| Compound | Symmetry | Case | measured | Method | Remark | Result |
|---|---|---|---|---|---|---|
| WO₂Cl₂ | Cc, no. 9 | - | band gap 2.8 eV (UV-vis diffuse reflectance) | HSE06 hybrid DFT | - | calculated band-gap energy 3.25 eV |
| NbRu6Al5 | Cmmm | - | - | r2SCAN meta-GGA | - | Nb 4d partial density of states at the Fermi level per eV per Nb atom 0.27; Ru 4d partial density of states at the Fermi level per eV per Ru atom 1.09; Al 3p partial density of states at the Fermi level per eV per Al atom 0.18 |
| intermetallic MgCo₂Ga₂ | P4/mbm, no. 127 | - | - | r2SCAN meta-GGA | - | unscreened Drude ħω_p 2.12 eV; minimum principal-axis bare plasma energy ħω_p,min 2.03 eV; lowest plasmon frequency 14.59 eV; solar absorptivity of the opaque material 46 %; visible light transmittance of a 10 nm film 24 %; spectral width of the indefinite-permittivity range 0.00 eV |
| intermetallic Mg₅Ag₅Ga₂ | C2/m, no. 12 | - | - | r2SCAN meta-GGA | - | Ag 4d orbital occupancy per atom 9.9; occupied Ag 4d band center relative to the Fermi level -5.47 eV; Ga 4s orbital occupancy per atom 1.5; occupied Ga 4s band center relative to the Fermi level -6.18 eV; Ga 4p orbital occupancy per atom 2.8; occupied Ga 4p band center relative to the Fermi level -3.32 eV |
| alpha-Ge | - | defect pair of a substitutional boron impurity and a substitutional sulfur impurity (B_Ge–S_Ge) | - | HSE06 hybrid DFT | - | complex binding energy for Fermi level at the valence band maximum (positive means attraction) 0.32 eV; complex binding energy for Fermi level in the middle of the gap (positive means attraction) 0.23 eV; complex binding energy for Fermi level at the conduction band minimum (positive means attraction) -0.10 eV; complex binding energy for neutral pair from neutral constituents (positive means attraction) 0.65 eV |
| fluorite CaF₂ | - | calcium–fluorine divacancy (V_Ca–V_F) | - | HSE06 hybrid DFT | the host may rearrange around v_Ca–v_F(+2); a lower state of v_Ca–v_F(+2) may be missing; the host may rearrange around v_Ca(+1); a lower state of v_Ca(+1) may be missing | complex binding energy for Fermi level at the host's own trapped hole's level (positive means attraction) -0.01 eV |
| strontium aluminum bromide (SrAl₂Br₈) | P2/c, no. 13 | - | - | r2SCAN+rVV10 | - | b-axis hole effective mass 1.6 m_0; hole effective mass at 7° from the a axis 7.0 m_0; hole effective mass at 7° from the c* axis 10 m_0 |
| intermetallic Sr₆Au₅ | Immm, no. 71 | - | - | r2SCAN meta-GGA | - | DOS at the Fermi level (SOC included) 0.71 per eV per atom |
| Cr₄Zn₂CP | P-3m1, no. 164 | - | - | DFT (PBEsol) | - | V/N 11.5 Å^3/atom |
| thallium praseodymium promethium sulfide (Tl₃Pr₂PmS₆) | C2/m, no. 12 | - | - | r2SCAN+rVV10 | 4f levels left out | energy above the convex hull 0.0 meV per atom; density 6.13 g/cm3; formation energy per atom including spin-orbit coupling -1.640 eV/atom |
| C-type Lu₂Si₂O₇ | - | calculated at 300 K | - | r2SCAN meta-GGA | - | cubic-to-harmonic force ratio in percent at classical thermal displacements 13; four-phonon share of heat-carrying phonon scattering in per cent 12; coherence contribution to lattice thermal conductivity in percent 2 |
| In₂GaPSb₂ | P-4m2, no. 115 | lattice parameters set to In₂GaAsSb₂ values | - | r2SCAN meta-GGA | without LO-TO splitting | maximum zone-center phonon frequency (no LO-TO splitting) 289 cm^-1 |
| In₃PO₄ | P6₃, no. 173 | - | - | r2SCAN meta-GGA | - | average net Bader charge per In atom 0.78 e; average net Bader charge per P atom 3.84 e; average net Bader charge per O atom -1.55 e |
| RbKS | Pnma | Sr on K's site, in the growth that favours it most | - | r2SCAN+rVV10 with HSE06 band edges | - | ΔEf(q = +1) with the Fermi energy at the VBM -2.13 eV; ΔEf(q = 0) with the Fermi energy at the VBM 1.20 eV |
| bromellite (BeO) | - | - | linear thermal expansion coefficient 7.1 10⁻⁶/K (in the basal plane, 301 to 525 K), linear thermal expansion coefficient 8.9 10⁻⁶/K (along c, 301 to 1405 K) | r2SCAN meta-GGA | - | a-axis CTE at 300 K 5.0 10⁻⁶/K; b-axis CTE at 300 K 5.0 10⁻⁶/K; linear thermal expansion coefficient along the c axis at 300 K 4.3 10⁻⁶/K |
| lithium lanthanum chromium oxide (LiLa₂CrO₆) | P-1, no. 2 | - | - | r2SCAN+U | - | average net Bader charge per Li atom 0.90 e; average net Bader charge per La atom 2.16 e; average net Bader charge per Cr atom 2.07 e; average net Bader charge per O atom -1.21 e |
| Sr₂OTe | P4/nmm, no. 129 | - | - | DFT (PBEsol) | - | lowest optical-branch frequency at the BZ center (negative for an imaginary mode) 48.47 cm^-1 |
| cubic GaAs(111)A with a rhombohedral MgAl₂Se₄(0001) overlayer, fit 2 | - | - | - | r2SCAN+rVV10 | - | work per unit area to separate the interface into two free surfaces 0.341 J m-2; shortest nearest-neighbor distance across the interface 3.10 Å; interface dipole -0.580 eV |
| Na₂Mg₂SbP | P4mm, no. 99 | - | - | r2SCAN meta-GGA | - | V/N 24.3 Å^3/atom |
| intermetallic Ta₆WMo₅ | Immm, no. 71 | - | - | r2SCAN meta-GGA | metallic, and in good metals electrons carry most of the heat | bulk modulus divided by modulus of rigidity 3.11; longitudinal acoustic velocity 4.89 km/s; shear wave velocity 2.32 km/s; Debye-averaged speed of sound 2.61 km/s; characteristic Debye temperature Θ 305 K; κph,min 0.81 W/mK |
| In2PSb | Cm | - | - | r2SCAN+D3(BJ) | - | calculated band-gap energy 0.25 eV |
| LaMg7Al5 | Imm2 | - | - | r2SCAN meta-GGA | - | average net Bader charge per La atom 1.13 e; average net Bader charge per Al atom -1.85 e |
| ErAlTeO₆ | P-31c, no. 163 | - | - | r2SCAN meta-GGA | - | enthalpy of formation -2.61 eV/atom |
| thallium strontium beryllium fluoride (Tl₂SrBe₂F₈) | C2, no. 5 | - | - | r2SCAN+rVV10 | - | enthalpy of formation -3.26 eV/atom |